DFT results

compound & symmetry & system & functional & result & experimental value \\
\hline
IrSnY$_2$ & P4/mmm & - & DFT-r2SCAN & energy width ΔE of the hyperbolic window 0.00 eV; absorptive part ε$_2$ of the interband dielectric function averaged from 800 to 2500 nm 27 & - \\
VPd3 & Pm-3m & - & PBEsol+DMFT & largest long-lived d-shell local moment in the paramagnetic state 1.716 μB; largest instantaneous d-electron local moment 2.437 μB; effective mass enhancement 2.555 & - \\
F$_6$In$_2$RbY & R3 & pressure: 3 GPa & PET-OMat-S (machine-learned potential) & lowest zone-center optical phonon frequency (negative if imaginary) 31.20 cm^-1 & - \\
cubic ILi & - & - & r2SCAN+rVV10 & C$_{11}$ 40.8 GPa; C$_{12}$ 13.6 GPa; C$_{44}$ 16.4 GPa & C11 = 28.5 GPa (300 K), C12 = 14 GPa (rock salt, single crystal), C44 = 13.5 GPa (single crystal, 298 K) \\
C2H5O3Re & P21/c & - & r2SCAN+rVV10 & B/G 2.29; longitudinal wave velocity 2.37 km s⁻¹; sound velocity v$_T$ (shear mode) 1.24 km s⁻¹; average elastic wave velocity v$_m$ 1.39 km s⁻¹; Debye temperature 189 K; amorphous limit of the lattice thermal conductivity 0.57 W/m-K & - \\
RbVS2 & C2/c & - & DFT-HSE06 & calculated E$_g$ (direct) 2.02 eV & - \\
Ru$_3$Sc$_7$ & C2/m & - & DFT-r2SCAN & Drude plasma energy ħΩ_p 2.26 eV; rms electron group velocity at E$_F$ 2.13 ×10⁵ m/s; ρ·λ 22.7 ×10⁻¹⁶ Ω m²; minimum plasma energy ħω_p 1.94 eV; highest plasma frequency ω$_p$ in any direction 2.65 eV; product of resistivity and electron mean free path along the most favourable axis 17.3 ×10⁻¹⁶ Ω m² & - \\
GaGeRh & F-43m & - & DFT-r2SCAN & lightness (L*) 73; a* 5; CIE b* -5; C* value in CIELAB color space 7 & - \\
AsSc$_5$Sn$_2$ & I4/mcm & - & DFT-r2SCAN & Fermi-level density of states g(E$_F$) in the presence of SOC 0.79 per eV per atom & - \\
FLi & - & - & HSE06+D3 & Debye temperature 788 K & Debye temperature = 730 K (approximate, at or below 40 K) \\
AsMg$_2$N$_3$ & Cmc2$_1$ & nitrogen-on-arsenic antisite defect, Δμ from equilibrium with the host's decomposition products & r2SCAN with HSE06 band edges & ΔE$_f$(q = -3) with the Fermi energy at the VBM 16.29 eV; ΔE$_f$(q = -4) with the Fermi energy at the VBM 21.04 eV & - \\
Cu$_2$NiO$_3$ & Pmmn & for T = 300 K & r2SCAN+U & Λ$_{median}$ of heat-carrying phonons 110 nm; median group velocity of heat-carrying phonons 2.9 km s⁻¹; κ-weighted median phonon relaxation time 33 ps & - \\